When calcium lead titanium oxide (CaPbTi2O6) in Amm2, No. 38 is calculated with DFT-r2SCAN, the cell volume per atom is 12.7 Å³/atom.

We ran DFT-r2SCAN on Zr3Ni in Cmcm and found that its cell volume per atom is 19.9 Å³/atom.

We ran DFT-r2SCAN on strontium titanium oxide (SrTi2O4) in Cmcm, No. 63 and found that its cell volume per atom is 11.4 Å³/atom.

We ran DFT-r2SCAN on As1 C1 Mn1 Na3 O3 in P2_1, No. 4 and found that its cell volume per atom is 15.9 Å³/atom.

We ran DFT-PBE on rock-salt lead(II) sulfide and found that its cell volume per atom is 27.2 Å³/atom. Experimentally, it has a volume of 25.98 Å³/atom (200 K, diffraction).

When Al1 As2 In2 Sb1 in I-4m2, No. 119 is calculated with DFT-r2SCAN, the cell volume per atom is 28.5 Å³/atom.

When A-lanthana is calculated with vdW-DF-cx, the cell volume per atom is 16.2 Å³/atom. In the lab, La2O3 (Ia-3) shows a volume of 18.62 Å³/atom (diffraction).

We ran DFT-r2SCAN on Pa2Rh2In intermetallic in P4/mbm, No. 127 and found that its cell volume per atom is 21.1 Å³/atom.

We ran DFT-r2SCAN on uranyl molybdate (UMoO6) in R3, No. 146 and found that its cell volume per atom is 14.9 Å³/atom. In experiments on UMoO6 (P21/c), the volume is 16.21 Å³/atom (diffraction).

When As1 Ga2 P1 in P3m1, No. 156 is calculated with DFT-PBE, the cell volume per atom is 22.2 Å³/atom.

When LiSrP in P63/mmc is calculated with DFT-r2SCAN, the cell volume per atom is 22.2 Å³/atom.

When Sn3S2I2 in C2/m is calculated with HSEsol, the cell volume per atom is 32.9 Å³/atom.

We ran r2SCAN+rVV10 on lithium bismuth iodide (LiBiI) in R-3m, No. 166 and found that its cell volume per atom is 34.1 Å³/atom.

We ran DFT-r2SCAN on Li2CrHO2 in Imm2 and found that its cell volume per atom is 8.2 Å³/atom.

When L21 TiRu2Al is calculated with BLYP, the cell volume per atom is 14.7 Å³/atom.

We ran DFT-r2SCAN on Ti2Pd3AgIn2 intermetallic in Pn-3m, No. 224 and found that its cell volume per atom is 16.7 Å³/atom.

We ran DFT (LDA) on potassium lithium sulfide (K3Li5S4) in P-43m, No. 215 and found that its cell volume per atom is 21.5 Å³/atom.

We ran r2SCAN+D4 on HfI3 in P63/mcm and found that its cell volume per atom is 38.5 Å³/atom.

We ran PET-OMat-S (machine-learned potential) on Al1 B1 P2 in P-4m2, No. 115 and found that its cell volume per atom is 16.0 Å³/atom.

When Fe3Co2Ni intermetallic in P2/m, No. 10 is calculated with MACE-MPA-0 (machine-learned potential), the cell volume per atom is 11.7 Å³/atom.

We ran DFT-r2SCAN on calcium osmium phosphide (CaOs2P2) in I4/mmm, No. 139 and found that its cell volume per atom is 16.2 Å³/atom.

When gold(I) iodide (AuI) in P4_2/ncm, No. 138 is calculated with r2SCAN+rVV10, the cell volume per atom is 31.9 Å³/atom. Experiment gives it a volume of 32.48 Å³/atom (diffraction).

When InGaAl2P4 in P-42m is calculated with PET-OMAD-S (machine-learned potential), the cell volume per atom is 21.5 Å³/atom.

When InGe4SeBr2 in P-3m1 is calculated with r2SCAN+rVV10, the cell volume per atom is 26.9 Å³/atom.

We ran DFT-r2SCAN on tungsten molybdenum nitride (WMoN2) in P6_3/mmc, No. 194 (spin-unpolarized) and found that its cell volume per atom is 10.1 Å³/atom.

When Nb in Im-3m (at 15 GPa) is calculated with DFT-r2SCAN, the cell volume per atom is 16.7 Å³/atom. Measurements on Nb (Im-3m) at ambient pressure find a volume of 17.98 Å³/atom (diffraction).

When C1 Cr1 Si1 Ti1 in R3m, No. 160 (-3% uniaxial deformation along [0001]) is calculated with DFT-PBEsol, the cell volume per atom is 11.5 Å³/atom.

When barium tin sulfide (BaSnS3) in Pnma, No. 62 is calculated with DFT-PBE, the cell volume per atom is 25.3 Å³/atom.

When cubic perovskite cesium magnesium fluoride is calculated with PET-MAD-S 1.6+D3(BJ) (machine-learned potential), the cell volume per atom is 14.6 Å³/atom.

When Nb3Ir intermetallic in Pm-3n, No. 223 is calculated with DFT-PBE, the cell volume per atom is 17.2 Å³/atom. Experimentally, it has a volume of 16.92 Å³/atom (diffraction).

We ran DFT-PBEsol on cubic aluminum phosphide and found that its cell volume per atom is 20.4 Å³/atom.

When antiperovskite Ca3NBi in Pm-3m, No. 221 is calculated with vdW-DF-cx, the cell volume per atom is 22.9 Å³/atom. Experimentally, it has a volume of 23.36 Å³/atom (diffraction).